DFT (r2SCAN) run on CdBeSe2 in Pmn21 finished: static permittivity = 9
r2SCANh run on BaHgS2 in No. 26 finished: static permittivity = 14
DFT (r2SCAN) run on K2AgSb in Cmcm, -1.5% uniaxial strain along [100] finished: static permittivity = 11
DFT (r2SCAN) run on Ge3In4O14Si in No. 166 finished: static permittivity = 22
DFT (PBEsol) run on β-Y2Si2O7 in C2/m finished: static permittivity = 9
DFT (r2SCAN) run on cubic double perovskite Ba2O6WZn finished: static permittivity = 32 [experimental value: static permittivity = 28.1 (ceramic, at 8 GHz, sintered at 1340 C)]
DFT (r2SCAN) run on brownmillerite-type In2O5Sr2 finished: static permittivity = 13
DFT (PBEsol) run on SrAg2Te2 in P-3m1 (remark: doubtful) finished: static permittivity = 15
DFT (r2SCAN) run on Al2Ca2O5 in No. 69 finished: static permittivity = 11
r2SCAN+U and HSE06 run on NiO4PtZn in No. 74 finished: static permittivity = 9
r2SCAN+U and HSE06 run on MgCoO2 in P21/m finished: static permittivity = 11
DFT (PBEsol) run on Cl2FrK in No. 166 finished: static permittivity = 6
DFT (PBEsol) run on IrLiSe2 in No. 166 (remark: doubtful) finished: static permittivity = 37
DFT (PBEsol) run on pyrochlore Ca2O7Ta2, uniaxial strain ∥ [111]: -1.5% finished: static permittivity = 64 [experimental value: unstrained Ca2O7Ta2 (monoclinic weberite polytype): static permittivity = 22.6 (ceramic, microwave frequency, corrected for porosity)]
DFT (r2SCAN) run on Al4GaP5 in No. 44 finished: static permittivity = 10
r2SCAN and r2SCAN+rVV10 run on MoS6W2 in No. 156 finished: static permittivity = 10
r2SCAN+D3(BJ) run on Cd3MgS4 in No. 160 finished: static permittivity = 8
DFT (r2SCAN) run on O16Sr2Zr7 in No. 148 finished: static permittivity = 20
r2SCAN and r2SCAN+rVV10 run on COS in No. 160 finished: static permittivity = 3
r2SCAN and r2SCAN+rVV10 run on Ca5SnTe6 in No. 12 finished: static permittivity = 17
DFT (PBEsol) run on GeO3Zn in No. 38, uniaxial strain ∥ [010]: +0.8% finished: static permittivity = 7
r2SCAN+U+rVV10 and HSE06 run on Cl8Ga2Ni in No. 15 finished: static permittivity = 4
DFT (r2SCAN) run on Cs3H5Mg in No. 140 finished: static permittivity = 9
DFT (r2SCAN) run on CuO6Sc3 in No. 2, (010)-plane biaxial strain: +1.5% (remark: doubtful) finished: static permittivity = 19
DFT (PBEsol) run on Sc2InAlN4 in R3m finished: static permittivity = 38
DFT (r2SCAN) run on Cu6ZrWS8 in F-43m finished: static permittivity = 7
DFT (PBEsol) run on Ruddlesden-Popper O4Sr2Ti in No. 139 finished: static permittivity = 59 [experimental value: static permittivity = 39.41 (tetragonal Ruddlesden-Popper n=1, ceramic, Hakki-Coleman dielectric resonator)]
DFT (PBEsol) run on CsI3K2 in No. 164 finished: static permittivity = 6
DFT (PBEsol) run on CsLiO2Zn in No. 119 finished: static permittivity = 15
DFT (PBEsol) run on CaS3Sn in No. 62 (remark: doubtful) finished: static permittivity = 34
r2SCAN+U and HSE06 run on CrGdO6Te in No. 163 finished: static permittivity = 13